Calculated properties

1. ordered GeTe0.5Se0.5 [Pm]: r²SCAN+rVV10 B(300 K) 33 GPa, heat capacity Cp at 300 K 49.0 J/(mol K), mass-specific heat capacity at 300 K 0.278 J/g·K; vs experiment: GeTe0.5Se0.5 (alloy, R3m): bulk modulus = 43 GPa (synchrotron powder XRD in a diamond anvil cell)